Os2Rh2Ir in R-3m; r2SCAN; calculated bandgap energy 0.0 eV
anatase O<sub>2</sub>Ti in I4<sub>1</sub>/amd, +4.5% biaxial strain in the (110) plane; WC; calculated bandgap energy 2.1 eV; vs experimental value: unstrained O2Ti (anatase, I41/amd): band gap = 3.14 eV (powder, single-beam photoacoustic spectroscopy)
antifluorite Be<sub>2</sub>C, -3% biaxial strain in the (001) plane; GW (G0W0@PBE); calculated bandgap energy 1.8 eV
CeN<sub>2</sub>SeZr in P3m1; r2SCAN; calculated bandgap energy 1.1 eV
AuNa<sub>3</sub>S<sub>2</sub> in R-3c; HSE06; calculated bandgap energy 3.5 eV
HoK<sub>3</sub>S<sub>3</sub> in C2/m; HSE06 (remark: 4f levels left out); calculated bandgap energy 3.4 eV
KGaBr4 in P212121; r²SCAN+rVV10; calculated bandgap energy 4.1 eV
HfN<sub>2</sub>Zn in P3m1; HSE06; calculated bandgap energy 3.4 eV
O<sub>6</sub>Sb<sub>2</sub>W in Pc; r²SCAN+D4; calculated bandgap energy 2.1 eV; vs experimental value: O6Sb2W (P-1): band gap = 2.38 eV (nanostructure, UV-vis absorption edge of a suspension)
AlBNP in P3m1; HSE06@PBE; calculated bandgap energy 2.1 eV
CaInN in P4/nmm; r²SCAN+rVV10; calculated bandgap energy 0.0 eV
cubic double perovskite AuBiBr<sub>6</sub>Cs<sub>2</sub>; HSE06; calculated bandgap energy 0.9 eV
γ-TiAl in P4/mmm; r2SCAN; calculated bandgap energy 0.0 eV; vs experimental value: TiAl (phase not stated): band gap = 0 eV (metallic, no gap)
AuInMg in Pnma; r2SCAN; calculated bandgap energy 0.0 eV
Al<sub>2</sub>S<sub>4</sub>Zn in Fd-3m; r²SCANh; calculated bandgap energy 3.5 eV; vs experimental value: band gap = 3.42 eV (spinel)
AsCl<sub>6</sub>Rb in R-3; HSE06; calculated bandgap energy 2.5 eV
Cu<sub>3</sub>S<sub>3</sub>Sc in P-31m; DD-r²SCANH with spin-orbit coupling; calculated bandgap energy 1.8 eV; vs experimental value: Cu3S3Sc (trigonal, P-3): band gap = 1.86 eV (thermal gap from conductivity)
Cl<sub>6</sub>K<sub>2</sub>Th in P-3; HSE06; calculated bandgap energy 6.1 eV
HgLu<sub>2</sub>S<sub>4</sub> in Fd-3m; HSE06; calculated bandgap energy 1.2 eV
Al<sub>2</sub>As<sub>2</sub>InP in P3m1, -2.25% uniaxial strain along [1-100], other dimensions held; HSE06@PBE; calculated bandgap energy 1.3 eV
AuCoSn<sub>2</sub> in P-3m1, on the lattice of CoCuSn2; PBE; calculated bandgap energy 0.0 eV
zinc-blende GaN; PW91; calculated bandgap energy 1.7 eV; vs experimental value: band gap = 3.28 eV
antifluorite Li<sub>2</sub>O, +1.2% biaxial strain in the (111) plane; GW (G0W0@PBEsol); calculated bandgap energy 7.3 eV; vs experimental value: unstrained Li2O (Fm-3m): band gap = 8.0 eV
Sr2MgZrO5 in Ima2; HSE06; calculated bandgap energy 4.8 eV
AlBN<sub>2</sub> in R3m, -1% uniaxial strain along [0001]; PBE0@PBE; calculated bandgap energy 5.2 eV
AsNbTiZr in Cmcm; r2SCAN; calculated bandgap energy 0.0 eV
W3Ag in Pm-3m; PBEsol; calculated bandgap energy 0.0 eV
Cs2BaPbCl6 in P4/mmm; PBEsol; calculated bandgap energy 2.7 eV
rock-salt SSr in Fm-3m, at 8 GPa; r2SCAN; calculated bandgap energy 2.6 eV; vs experimental value: SSr (Fm-3m) at ambient pressure: band gap = 4.1 eV (298 K)
NaO<sub>6</sub>VW in Cm; HSE06; calculated bandgap energy 4.5 eV
NbSe<sub>4</sub>Ti in P-6m2; rev-vdW-DF2; calculated bandgap energy 0.0 eV
rock-salt CaSe in Fm-3m; GW (G0W0@LDA); calculated bandgap energy 3.3 eV; vs experimental value: band gap = 3.85 eV (NaCl structure, 2 K, indirect, X-Gamma)